ferroelectric LiTaO3: calculated and measured properties

### Lattice thermal conductivity at 300 K
| source | value | notes |
|---|---|---|
| measured | 4.4 W/(m K) | thermal conductivity, trigonal |
| measured | 4.04 W/(m K) | thermal conductivity, congruent, 48.5% Li/(Li+Ta), bulk |
| Boltzmann equation in r2SCAN | 6.71 W/(m K) | calculated |
| PBEsol | 6.111 W/(m K) | calculated |
| r2SCAN | 6.7 W/(m K) | calculated |
| Boltzmann equation in the hybrid HSE06, by the Boltzmann equation in HSE06 | 5.96 W/(m K) | calculated |
| Boltzmann equation in PBEsol | 5.85 W/(m K) | calculated |
| PET-OMat-S+D3(BJ) (machine-learned potential) | 7.376 W/(m K) | calculated |
| PET-OMat-S (machine-learned potential) | 5.758 W/(m K) | calculated |

### Polarization
| source | value | notes |
|---|---|---|
| measured | 50 μC/cm² | spontaneous polarisation |
| r2SCAN | 61.4 μC/cm² | calculated |

### C13
| source | value | notes |
|---|---|---|
| measured | 80 GPa | single crystal, 298 K, constant field |
| PBE | 77.15 GPa | calculated |
| PBEsol | 85.27 GPa | calculated |
| SevenNet-0 (machine-learned potential) | 75.44 GPa | calculated |
| vdW-DF | 69.47 GPa | calculated |
| r2SCAN | 84.89 GPa | calculated |
| PET-OMAD-S (machine-learned potential) | 83.38 GPa | calculated |
| MACE-MPA-0 (machine-learned potential) | 73.44 GPa | calculated |
| MACE-MPA-0+D3(BJ) (machine-learned potential) | 81.78 GPa | calculated |
| PET-OMat-S (machine-learned potential) | 80.27 GPa | calculated |
| SevenNet-l3i5 (machine-learned potential) | 78.03 GPa | calculated |
| SevenNet-l3i5+D3(BJ) (machine-learned potential) | 86.02 GPa | calculated |
| PET-MAD-S 1.6 (machine-learned potential) | 80.65 GPa | calculated |
| CHGNet 0.3.0 (machine-learned potential) | 75.19 GPa | calculated |
| LDA | 93.36 GPa | calculated |

### Young's modulus
| source | value | notes |
|---|---|---|
| measured | 200 GPa | approximate value |
| vdW-DF | 185.1 GPa | calculated |
| PBEsol | 222.3 GPa | calculated |
| LDA | 232.4 GPa | calculated |
| SevenNet-l3i5+D3(BJ) (machine-learned potential) | 183.2 GPa | calculated |
| PET-MAD-S 1.6 (machine-learned potential) | 216.4 GPa | calculated |
| MACE-MPA-0 (machine-learned potential) | 202.3 GPa | calculated |
| r2SCAN | 226 GPa | calculated |
| PBE | 200.7 GPa | calculated |
| PET-OMAD-S (machine-learned potential) | 217.4 GPa | calculated |
| CHGNet 0.3.0 (machine-learned potential) | 160.5 GPa | calculated |
| r2SCAN+rVV10 | 233 GPa | calculated |
| PET-OMat-S (machine-learned potential) | 207.7 GPa | calculated |
| SevenNet-0 (machine-learned potential) | 178.3 GPa | calculated |
| SevenNet-l3i5 (machine-learned potential) | 179 GPa | calculated |

### Transverse speed of sound
| source | value | notes |
|---|---|---|
| measured | 3.6 km/s | - |
| vdW-DF-cx | 3.47 km/s | calculated |
| r2SCAN+D3 | 3.56 km/s | calculated |
| PET-MAD-S 1.6 (machine-learned potential) | 3.449 km/s | calculated |
| PBE | 3.369 km/s | calculated |
| PBEsol | 3.451 km/s | calculated |
| rVV10 | 3.48 km/s | calculated |
| BEEF-vdW | 3.33 km/s | calculated |
| MACE-MPA-0 (machine-learned potential) | 3.4 km/s | calculated |
| LDA | 3.51 km/s | calculated |
| optB88-vdW | 3.48 km/s | calculated |
| r2SCAN | 3.532 km/s | calculated |
| r2SCAN+rVV10 | 3.56 km/s | calculated |
| RPBE | 3.19 km/s | calculated |
| rev-vdW-DF2 | 3.47 km/s | calculated |

### C33
| source | value | notes |
|---|---|---|
| measured | 276 GPa | 298 K |
| measured | 275 GPa | single crystal, 298 K, constant field |
| LDA | 284.8 GPa | calculated |
| MACE-MPA-0 (machine-learned potential) | 239.8 GPa | calculated |
| PET-OMat-S (machine-learned potential) | 262.2 GPa | calculated |
| MACE-MPA-0+D3(BJ) (machine-learned potential) | 252 GPa | calculated |
| PBEsol | 275 GPa | calculated |
| CHGNet 0.3.0 (machine-learned potential) | 211.5 GPa | calculated |
| SevenNet-0 (machine-learned potential) | 230.4 GPa | calculated |
| PET-OMAD-S (machine-learned potential) | 266.6 GPa | calculated |
| PBE | 259.3 GPa | calculated |
| PET-MAD-S 1.6 (machine-learned potential) | 267.2 GPa | calculated |
| vdW-DF | 237.2 GPa | calculated |
| SevenNet-l3i5+D3(BJ) (machine-learned potential) | 246.3 GPa | calculated |
| SevenNet-l3i5 (machine-learned potential) | 236.2 GPa | calculated |
| r2SCAN | 285.3 GPa | calculated |

### Heat capacity at 300 K
| source | value | notes |
|---|---|---|
| measured | 102 J/(mol K) | heat capacity, single crystal |
| measured | 99 J/(mol K) | heat capacity |
| measured | 24 cal/(mol K) | heat capacity, single crystal, 298 K, approximate value |
| PBEsol | 96.4 J/(K mol LiTaO3) | calculated |
| PET-OMAD-S (machine-learned potential) | 96.65 J/(K mol LiTaO3) | calculated |
| r2SCAN | 96.5 J/(K mol LiTaO3) | calculated |

### Volume
| source | value | notes |
|---|---|---|
| measured | 10.56 Å³/atom | diffraction |
| measured | 10.57 Å³/atom | 293 K, diffraction |
| vdW-DF-C09 | 10.56 Å³/atom | calculated |
| r2SCAN | 10.51 Å³/atom | calculated |
| PBE0 | 10.5 Å³/atom | calculated |
| vdW-DF3-opt2 | 10.56 Å³/atom | calculated |
| r2SCAN+D3 | 10.39 Å³/atom | calculated |
| r2SCAN0 | 10.33 Å³/atom | calculated |
| CHGNet 0.3.0 (machine-learned potential) | 10.94 Å³/atom | calculated |
| PBE+D3 | 10.54 Å³/atom | calculated |
| HSE06 | 10.51 Å³/atom | calculated |
| revPBE | 11.1 Å³/atom | calculated |
| PBE | 10.84 Å³/atom | calculated |
| PBEsol | 10.53 Å³/atom | calculated |
| LAK | 10.72 Å³/atom | calculated |
| optB86b-vdW | 10.6 Å³/atom | calculated |

### Band gap
| source | value | notes |
|---|---|---|
| measured | 4.7 eV | - |
| measured | 4.6 eV | - |
| measured | 4.53 eV | powder, diffuse reflectance |
| measured | 4.64 eV | optical absorption edge |
| evGW@r2SCAN | 6.15 eV | calculated |
| LAK, on the r2SCAN structure | 4.60 eV | calculated |
| DD-r2SCANH with spin-orbit coupling, on the r2SCAN structure | 6.09 eV | calculated |
| LDA | 3.70 eV | calculated |
| G0W0 from r2SCAN, on the r2SCAN structure | 5.89 eV | calculated |
| HSE06 | 5.38 eV | calculated |
| GW (G0W0 from PBE) | 5.28 eV | calculated |
| GW (G0W0 from PBEsol) | 5.41 eV | calculated |
| mBJ | 5.11 eV | calculated |
| r2SCAN with spin-orbit coupling, on the r2SCAN structure | 4.24 eV | calculated |
| PBE | 3.77 eV | calculated |
| HISS, on the r2SCAN structure | 6.26 eV | calculated |
| PBEsol | 3.70 eV | calculated |
| GW (G0W0 from r2SCAN) | 5.89 eV | calculated |

### Static dielectric constant
| source | value | notes |
|---|---|---|
| measured | 46 | real part, pyroelectric detector material |
| measured | 43 | 300 K, at 1 MHz |
| r2SCANh | 35.8 | calculated |
| r2SCAN | 37.4 | calculated |
| LDA | 38.12 | calculated |
| PBEsol | 40.47 | calculated |
| PBE | 43.38 | calculated |
| r2SCAN+D3(BJ)-ATM | 36.69 | calculated |
| PBE0 | 37.4 | calculated |
| HSE06 | 37.6 | calculated |